Q: What does DFT-r2SCAN give for BaMgIrAl2 (P4/mmm)?
A: The field gradient Vzz (Ba) is -0.87 ×10²¹ V/m², the field gradient's asymmetry (Ba) is 0.00, the quadrupole coupling size (Ba) is 4.99 MHz, the field gradient Vzz (Mg) is -5.13 ×10²¹ V/m² and the field gradient's asymmetry (Mg) is 0.00.

Q: What does DFT-r2SCAN give for orthorhombic Pd-Pt-Ag compound Pd5PtAg6 (#71)?
A: The interband ε2 (0.5 eV) is 20, the interband ε2 (0.75 eV) is 15, the interband ε2 (1 eV) is 19, the interband ε2 (1.25 eV) is 19, the interband ε2 (1.5 eV) is 17 and the interband ε2 (2 eV) is 14.

Q: What does r²SCAN+U+rVV10 shifted to the HSE06 gap give for Rb3VCl6 (C2/c)?
A: The refractive index at long wavelengths is 1.69, the electronic permittivity is 2.85, the refractive index at 589 nm is 1.72, the birefringence at long wavelengths is 0.011, the birefringence at 589 nm is 0.014 and the Abbe number is 31.

Q: What does DFT-r2SCAN give for tetragonal Pa2GeAs3 (#115)?
A: The reflectance (450 nm) is 54 %, the reflectance (550 nm) is 52 %, the reflectance (633 nm) is 53 % and the reflectance (650 nm) is 53 %.

Q: What does DFT-r2SCAN give for Fe5ZnAl2 (I4/mmm)?
A: The resistivity times mean free path along worst axis is 10.9 ×10⁻¹⁶ Ω m² and the spin polarisation of current is 56 %.

Task: estimate the r²SCAN+rVV10 result for triclinic C8H20Cl2CoN4O4 (#2).
Answer: mean Bader basin volume (N) 12.1 Å³, mean Bader basin volume (H) 5.5 Å³, mean Bader basin volume (Co) 9.9 Å³, mean Bader basin volume (C) 9.9 Å³, mean Bader basin volume (O) 15.2 Å³ and mean Bader basin volume (Cl) 30.4 Å³

Q: What does DFT-r2SCAN give for orthorhombic Ru-Ni-Cu compound RuNiCu (#44)?
A: The volume is 12.0 Å³/atom.

Q: What does r²SCAN+rVV10 with HSE06 band edges give for Te vacancy in Ag2In2Te3S (C2) (site 2a at 0 0.73 0, in the growth that favours it most) (remark: further charges may be stable)?
A: The formation energy with Fermi level at valence band top (charge +2) is 1.38 eV, the formation energy with Fermi level at valence band top (charge 0) is 1.70 eV and the formation energy with Fermi level at valence band top (charge -2) is 3.71 eV.

Q: What does r²SCAN+rVV10 give for BaAg2SiTe4 (I222)?
A: The interband ε2 (3 eV) is 8.0 and the interband ε2 (5 eV) is 11.

Task: estimate the DFT-r2SCAN result for tetragonal Sc-Fe-Pt compound Sc4FePt3 (#123).
Answer: mean Bader basin volume (Sc) 10.4 Å³, mean Bader basin volume (Fe) 21.5 Å³ and mean Bader basin volume (Pt) 25.3 Å³

Task: estimate the DFT-HSE06 result for tetragonal KS8 (potassium sulfide) (#119).
Answer: density of states within about 0.2 eV of the Fermi level 0.422 states/eV per atom

Task: estimate the r²SCAN+rVV10 result for monoclinic YSbAs2 (#6).
Answer: permittivity at 633 nm (ε1) 18 and permittivity at 633 nm (ε2) 27

Task: estimate the DFT-HSE06 result for monoclinic Cu2MnSnTeSe3 (#8).
Answer: largest spin moment on one atom 4.548 μB

Q: What does DFT-r2SCAN give for BiZn2SbO6 (R3) (remark: signs depend on the cell's orientation)?
A: The Pockels coefficient (r33) is -24.0 pm/V, the Pockels coefficient (r51) is -1.57 pm/V, the Pockels coefficient (r11) is -0.32 pm/V, the Pockels coefficient (r22) is -0.27 pm/V, the Pockels coefficient (r41) is -0.09 pm/V and the Pockels coefficient (r13) is 0.01 pm/V.

Task: estimate the r²SCAN+rVV10 result for hexagonal Re (10-10) on cubic BaO (100) (remark: this method failed a lab check: work of separation).
Answer: work of separation 1.42 J/m²

Q: What does DFT-HSE06 give for Se substituting for Ge or Si at the Ti5Si3(0001)/Si0.5Ge0.5(111) interface (1.88×10¹⁴/cm²) (remark: another sort of site lies lower; the contact is strongly strained; a lone dopant may differ; an idealized interface; the same calculation in r2SCAN failed its lab check)?
A: The segregation energy (from the interior of Si0.5Ge0.5) is -2.52 eV, the segregation energy (from the interior of Ti5Si3) is -0.71 eV and the partition energy (inside Ti5Si3 less inside Si0.5Ge0.5) is -1.81 eV.

Q: What does r²SCAN+rVV10 give for monoclinic Ba2AuZnN (barium gold zinc nitride) (#11)?
A: The volume is 25.9 Å³/atom.

Task: estimate the r²SCAN+rVV10 result for tetragonal NaTl8YTe6 (sodium thallium yttrium telluride) (#87).
Answer: density 8.22 g/cm³, energy above competing phases 8 meV/atom and cohesive energy 3.10 eV/atom

Q: What does DFT-r2SCAN give for orthorhombic Ti-V-Cr compound TiVCr (#38)?
A: The mean Bader basin volume (Ti) is 11.3 Å³, the mean Bader basin volume (V) is 14.8 Å³ and the mean Bader basin volume (Cr) is 16.2 Å³.

Task: estimate the BEEF-vdW result for tetragonal MgH2.
Answer: volume 10.4 Å³/atom
In experiments on it, the volume is 10.27 Å³/atom (diffraction).

Q: What does DFT-r2SCAN give for tetragonal Y2Ti2O5Se2 (#139)?
A: The energy above hull is 0.0 meV/atom, the cohesive energy is 6.46 eV/atom and the density is 4.88 g/cm³.

Task: estimate the DFT-r2SCAN result for cubic V6GaGe (vanadium gallium germanide) (#200).
Answer: mean Bader charge (V) 0.43 e, mean Bader charge (Ga) -1.17 e and mean Bader charge (Ge) -1.43 e

Q: What does r²SCAN+rVV10 give for tetragonal MgGaAlTe4 (magnesium gallium aluminum telluride) (#82)?
A: The hole mass (in the ab plane) is 0.96 m_e and the hole mass (along c) is 0.84 m_e.

Q: What does TM give for Hf4AuHgC2 (P-6m2)?
A: The density of states within about 0.2 eV of the Fermi level is 0.505 states/eV per atom.

Q: What does DFT-r2SCAN give for the (201) surface plane of tetragonal LuNi4As2 (lutetium nickel arsenide) (#136) (non-spin-polarized)?
A: The work function is 4.32 eV.

Q: What does DFT-r2SCAN give for orthorhombic La-Ru-Pd compound La2RuPd (#38)?
A: The field gradient Vzz (Ru) is 6.33 ×10²¹ V/m², the field gradient's asymmetry (Ru) is 0.87, the quadrupole coupling size (Ru) is 70.4 MHz, the highest NQR line (Ru) is 19.0 MHz, the field gradient Vzz (Pd) is -11.7 ×10²¹ V/m² and the field gradient's asymmetry (Pd) is 0.38.

Q: What does DFT-r2SCAN give for tetragonal YZn2Ge (yttrium zinc germanide) (#123)?
A: The resistivity times mean free path along worst axis is 14.9 ×10⁻¹⁶ Ω m².

Task: estimate the rMS-RPBEl result for orthorhombic VWAsP(010) surface (#31) (thickness t = 11.4 Å) (remark: doubtful: it includes the strain energy of another functional's geometry).
Answer: surface energy 2.01 J/m2

Q: What does DFT-r2SCAN give for La2RuB10 (Pbam)?
A: The elastic constant (C44) is 116 GPa, the elastic constant (C55) is 114 GPa and the elastic constant (C66) is 202 GPa.

Task: estimate the DFT-r2SCAN result for tetragonal Mn-Pt-Ga compound MnPt5Ga (#123).
Answer: bulk modulus 196 GPa

Q: What does r²SCAN with HSE06's opening give for amorphous SiO2/largely crystalline HfO2 with an oxide layer of 75% Nb and 25% Th (remark: a learned potential made the glass)?
A: The calculated slab gap is 4.303 eV.

Task: estimate the PET-OMAD-S (machine-learned potential) result for hexagonal Sc2NbB6 (scandium niobium boride) (#191) (shear strain of +5.4% between the [11-20] and [1-100] directions).
Answer: energy relative to the unstrained cell 20.75 meV/atom and shear stress 13.14 GPa